DFT results

compound & symmetry & case & method & remark & result & measured \\
\hline
Bi$_3$ZnZr$_5$ & P6$_3$/mcm & - & r²SCAN & - & bismuth electric field gradient (V$_{zz}$) -14.1 ×10²¹ V/m²; asymmetry parameter of the electric field gradient at Bi 0.58; Bi quadrupolar coupling constant C$_Q$ (absolute value) 143 MHz; highest Bi NQR frequency 23.2 MHz & - \\
Al$_5$GeO$_{16}$SiV$_3$ & P1 & - & HSE06 & - & calculated direct band gap 3.03 eV; density 4.54 g/cm3; energy above the convex hull of competing phases 78 meV per atom & - \\
Fr$_2$Pt$_3$Te$_4$ & Fmmm & - & r²SCAN+rVV10 & - & E$_{hull}$ 3 meV per atom; density 8.40 g/cm3; formation enthalpy with spin-orbit coupling -0.661 eV per atom & - \\
B1 lanthanum antimonide & - & - & HSE06 & - & volume per atom 34.9 Å^3/atom & volume 34.35 Å³/atom (diffraction) \\
MnS$_8$Y$_6$ & Fm$\bar{3}$m & - & r²SCAN & - & magnetization M 0.00 μB per atom & - \\
Co6NiPt & P-6m2 & - & r²SCAN & - & formation energy per atom -0.05 eV per atom & - \\
monoclinic zirconia & P2$_1$/c & Mg atom occupying a Zr lattice site complexed with a C atom occupying an O lattice site ($\mathrm{Mg_{Zr}}$–$\mathrm{C_{O}}$) & HSE06 & - & metastable charge-state transition level (-2/-3) referenced to the VBM 3.98 eV; metastable charge-state transition level (-2/-3) under the CBM 1.23 eV; metastable charge-state transition level (-3/-4) referenced to the VBM 3.47 eV; metastable charge-state transition level (-3/-4) under the CBM 1.74 eV & - \\
CdO$_6$TeTi & P312 & - & SevenNet-0 (machine-learned potential) & without LO-TO splitting & ω$_{max}$(Γ) 623 cm⁻¹ & - \\